We ran r2SCAN on orthorhombic lutetium tantalate (LuTaO₄) (Cmcm) and found that its average volume per atom is 15.6 Å³/atom. Experiment gives LuTaO4 (P2/c) a volume of 11.92 Å³/atom (diffraction). We ran r2SCAN on tetragonal Hf₂Rh₅GaB₂ (P4/mbm) and found that its average Bader volume per Hf atom is 12.2 Å^3, its average Bader volume per Rh atom is 16.2 Å^3, its average Bader volume per Ga atom is 12.3 Å^3 and its average Bader volume per B atom is 7.7 Å^3. We ran phonons alone in r²SCAN, at 300 K on trigonal divanadium carbide (V₂C) (P3̄m1) and found that its r2SCAN electron mean free path at 300 K is 10.5 nm. When rhombohedral AcRhH₆ (R3̄m) is calculated with r2SCAN, the elastic constant C11 is 134 GPa, the elastic constant C12 is 35.8 GPa, the elastic constant C13 is 36.0 GPa, the elastic constant C33 is 102 GPa, the elastic constant C44 is 37.6 GPa and the elastic constant C14 is -5.2 GPa. We ran r2SCAN on orthorhombic MgIrPtB (Amm2) and found that its shear modulus is 99.0 GPa, its modulus of elasticity is 254 GPa, its ν is 0.28, its crystallographic density D_x is 13.3 g/cc, its bulk modulus under hydrostatic loading is 193 GPa and its universal anisotropy index (5G_V/G_R + K_V/K_R − 6) is 0.69. When rhombohedral thallium bismuth sulfide (TlBiS₂) (R3̄m) is calculated with r2SCAN, the crystallographic density D_x is 7.26 g/cc, the formation energy with respect to competing phases is -19 meV atom⁻¹ and the cohesive energy of the solid is 3.06 eV atom⁻¹. We ran r2SCAN on tetragonal Ta₄WCr (P4/mmm) (remark: metallic, and in good metals electrons carry most of the heat) and found that its K/G is 3.13, its speed of longitudinal sound waves is 4.42 km s⁻¹, its transverse elastic wave velocity v_t is 2.09 km s⁻¹, its v_m is 2.35 km s⁻¹, its θ_D is 275 K and its κ_ph,min is 0.74 W m-1 K-1. When niggliite (PtSn) is calculated with PBEsol, the density of electronic states g(E) within roughly 0.2 eV on either side of the Fermi level is 0.366 states/eV per atom and the average Fermi velocity is 9.685 10⁵ m/s.